First-principles data

With MACE-MPA-0 (machine-learned potential), we obtain for Ta$_{2}$Mn$_{3}$Ni (P6$_{3}$/mmc) a bulk modulus of 219 GPa.
In the lab, AgCrSe2 (R3m) shows a bulk modulus of 57.8 GPa (roughly, at room temperature, from ultrasonic speeds of sound). Calculations on AgCrSe$_{2}$ (R3m) with r2SCAN+rVV10 yield a bulk modulus of 75 GPa.